Simulation summary

Co2RuInN [P4/mmm] | r2SCAN | states at the Fermi level 0.37 per eV per atom
ClF6Rb [R-3, No. 148] | r2SCAN | hole mass (in the ab plane) 19 m_e | hole mass (along c) 9.2 m_e
Mg2Nb2O7 [C2/m, No. 12], (110) surface plane, 10.4 Å thick layer | mTASK | surface ionization energy 7.3 eV
SrTeCl6 [R-3] | r²SCAN+rVV10 | computed band gap 3.2 eV
InO3Ta [C2/m, No. 12] | r2SCAN (remark: has imaginary modes; without LO-TO splitting) | top optical phonon 925 cm-1
CuLaO3 [R-3c, No. 167], (10-11) surface plane, terminated by a half-occupied layer of LaO, with O beneath, from the bulk band edges | r2SCAN | surface electron affinity 4.6 eV
15R-ZnS [R3m] | r2SCAN | electron Frohlich coupling 0.532 | electron polaron binding 23 meV | electron polaron mass 0.22 m_e | hole Frohlich coupling 1.10 | hole polaron binding 47 meV | hole polaron mass 1.2 m_e
Co4NiTa [F-43m, No. 216] | PBEsol | elastic constant C44 102.0 GPa | highest zone-centre vibration of the computed cell 425.6 cm⁻¹ | largest spin moment on one atom 0.966 μB | Poisson's ratio (Hill average) 0.315 | longitudinal speed of sound in a polycrystal 5.690 km/s | transverse speed of sound in a polycrystal 2.958 km/s
As4Cd5Rb2 [Cmcm, No. 63] | r²SCAN+rVV10 | volume 27 Å³/atom; vs experimental value: volume = 26.81 Å³/atom (200 K, diffraction)
Ba6Ge2NF [P21/c], holes | r²SCAN with spin–orbit coupling (remark: The undoped crystal's own electrons and holes change the coefficient by 10 μV/K or more up to 10¹⁸ per cm³ at 600 K and up to 10¹⁹ at 900 K, and the second set's often at heavier doping and lower temperature too. Those values hang on the gap, and on giving electrons and holes the same relaxation time. r2SCAN usually makes a gap too narrow. HSE06 gives these bands a gap of 0.78 eV) | Seebeck coefficient at 300 K (doping 1e+18 per cm³) 606 μV/K | Seebeck coefficient at 300 K (doping 1e+19 per cm³) 409 μV/K | Seebeck coefficient at 300 K (doping 1e+20 per cm³) 220 μV/K | Seebeck coefficient at 300 K (doping 1e+21 per cm³) 75 μV/K
CaNiO3 [P63mc, No. 186] | HSE06 | computed band gap 2.9 eV
CdCr2S3Se [Imm2, No. 44] | r²SCAN with spin–orbit coupling | orbital moments (spins along c, Se) 0.003 μB
C6H5FN2O [P21/c] | r²SCAN+rVV10 | distance to the next valence band 0.00 eV
SrZn2AlGe [I4mm] | r2SCAN | colour CIELAB (L*) 76 | colour CIELAB (a*) -3 | colour CIELAB (b*) -2 | colour CIELAB (C*) 4
L21 FeRu2Sn, (110) surface plane, FeRu2Sn-terminated, with FeRu2Sn beneath | r2SCAN | surface energy 2.0 J/m2
Al3Au4Sc [R-3m, No. 166] | r2SCAN | shear modulus 20.6 GPa | Young's modulus 58.4 GPa | Poisson ratio 0.42 | density 11.1 g/cm³ | hydrostatic bulk modulus 109 GPa | universal anisotropy index 6.5
NiPtSi2 [P21/m, No. 11] | r2SCAN | root mean square Fermi speed 0.54 ×10⁶ m/s | coupling weighted logarithmic mean phonon energy 19 meV | coupling weighted root mean square phonon energy 25 meV | lambda times mean square phonon energy 270 meV² | phonon energy below which half of lambda lies 18 meV | highest phonon energy 53 meV
rhombohedral silver bismuth selenide [R-3m, No. 166] | r2SCAN | electron Frohlich coupling 0.520 | electron polaron binding 8.9 meV | electron polaron mass 0.20 m_e | hole Frohlich coupling 0.649 | hole polaron binding 11 meV | hole polaron mass 0.29 m_e
F7K3Mg2 [I4/mmm, No. 139] | r2SCAN | energy of formation -3.5 eV/atom
CoIr5 [Cmmm, No. 65] | r2SCAN | shear modulus 204 GPa | Young's modulus 510 GPa | Poisson ratio 0.25 | density 20.5 g/cm³ | hydrostatic bulk modulus 337 GPa | universal anisotropy index 0.24
Au2Cu4Pt [I4/mmm, No. 139] | r2SCAN | phonon-limited resistivity at 300 K 6 μΩ cm
La3NbO7 [Cmcm, No. 63], ε_[010] = +1.6%, uniaxial | HSE06 | volume 15 Å³/atom; vs experimental value: unstrained La3NbO7 (Cmcm): volume = 15.01 Å³/atom (diffraction)
CoAl(110) on YB-ended YB2(11−21) (aluminium diboride structure) | r²SCAN+rVV10 | work of separation 3.45 J/m² | work of adhesion (at most twice the metal's surface energy) 3.45 J/m² | contact angle 73 degrees | spacing 1.38 Å
Ru9Sb8Zn7 [Fm-3m, No. 225], germanium substituting for antimony (Ge_Sb) (4-fold site), 1/8 substitution | r2SCAN | substitution energy 0.6 eV
C18H10Cl2O2Se2 [P-1, No. 2] | r²SCAN+D3(BJ) | energy of formation -0.1 eV/atom
AgCu7 [Cmmm, No. 65] | r2SCAN | volume 12 Å³/atom
PdPtSe4 [C2/m, No. 12] | r²SCAN+rVV10 | elastic constant (C11) 64.7 GPa | elastic constant (C12) 58.7 GPa | elastic constant (C13) 35.8 GPa | elastic constant (C22) 170 GPa | elastic constant (C23) 35.4 GPa | elastic constant (C33) 148 GPa
Sn5Ge3O8 [I4mm] | TM | mean electron mass 0.29 m_e
S4SnV [R3m, No. 160] | HSE06+D3(BJ) | volume 19 Å³/atom
CrB2 [R-3m], -1.2% biaxial strain in the (10-10) plane | r2SCAN | density of states within about 0.2 eV of the Fermi level 0.361 states/eV per atom | energy relative to the unstrained cell 5.423 meV/atom | mean in-plane stress, positive in tension -9.387 GPa
Ca2O4V [I-42d, No. 122], FM | SCAN+rVV10 | largest spin moment on one atom 0.901 μB | median energy of the optical transitions 7.646 eV
In2SSe2 [I41md, No. 109], nitrogen substituting for selenium (N_Se) | r²SCAN+rVV10 with HSE06 band edges | transition level above valence band (+1/0) 0.54 eV | transition level below conduction band (+1/0) 1.81 eV | transition level above valence band (0/-1) 1.18 eV | transition level below conduction band (0/-1) 1.18 eV